Calculated properties

* NaLiTa2S4 (space group P-3m1), -1.5% biaxial strain in the (0001) plane: mBEEF average volume per atom 16 Å3/atom
* InLaNi<sub>2</sub> (space group Pmma): PBEsol average volume per atom 19 Å3/atom
* Ge<sub>2</sub>NbTa<sub>2</sub> (space group P4/mbm): SevenNet-0 (machine-learned potential) average volume per atom 17 Å3/atom
* F<sub>7</sub>FeMgNa<sub>2</sub> weberite: r²SCAN+U average volume per atom 12 Å3/atom
* C<sub>4</sub>MgSc<sub>3</sub> (space group Immm): r2SCAN average volume per atom 12 Å3/atom
* ordered Si<sub>0.4375</sub>Ge<sub>0.5625</sub> (space group P3m1), [0001] axis strained uniaxially by +0.8%: HSE06 average volume per atom 22 Å3/atom
* O<sub>4</sub>SiTi (space group Cmmm), under 10 GPa: revTPSS average volume per atom 9 Å3/atom
* Al<sub>5</sub>AsInSb<sub>5</sub> (space group P3m1): OFR2 average volume per atom 29 Å3/atom
* MoNb<sub>4</sub>Zr (space group C2/m): r2SCAN average volume per atom 18 Å3/atom
* AgGa<sub>2</sub>LiSe<sub>4</sub> (space group I-42m): r2SCAN average volume per atom 24 Å3/atom
* AgCCoLa<sub>2</sub> (space group P4/mmm): r2SCAN average volume per atom 21 Å3/atom
* YLu2F3Br6 (space group C2/m): rVV10 average volume per atom 28 Å3/atom
* ScVO4 (space group C2/m): r2SCAN average volume per atom 13 Å3/atom; vs observed: ScVO4 (I41/amd): volume 11.72 Å³/atom (diffraction)
* Cs3GaU3S8 (space group R-3m): r²SCAN+rVV10 average volume per atom 31 Å3/atom
* C16H15 (space group P-1), at 1.5 GPa: r²SCAN+D3(BJ) average volume per atom 8 Å3/atom
* AgCu<sub>4</sub>La (space group F-43m): PET-OMat-S (machine-learned potential) average volume per atom 16 Å3/atom
* Al<sub>2</sub>As<sub>2</sub>InN (space group I-4m2), +2% (001) biaxial strain: SCAN+rVV10 average volume per atom 19 Å3/atom
* InGa3PSb3 (space group P3m1), -2% uniaxial strain along [1-100]: r2SCAN average volume per atom 28 Å3/atom
* CsKMoSe<sub>4</sub> (space group P2<sub>1</sub>/m): r²SCAN+rVV10 average volume per atom 33 Å3/atom
* CuNiPt6 (space group I4/mmm): r2SCAN average volume per atom 14 Å3/atom
* Au<sub>2</sub>In<sub>2</sub>Sc<sub>3</sub> (space group Cmmm): r2SCAN average volume per atom 21 Å3/atom
* BiO<sub>4</sub>Sc (space group Cmmm): MACE-MPA-0 (machine-learned potential) average volume per atom 13 Å3/atom
* Ni4S (space group P-421c): r2SCAN average volume per atom 11 Å3/atom
* thortveitite-type Ge<sub>2</sub>O<sub>7</sub>Sc<sub>2</sub>, -3% (100) biaxial strain: MACE-MPA-0 (machine-learned potential) average volume per atom 12 Å3/atom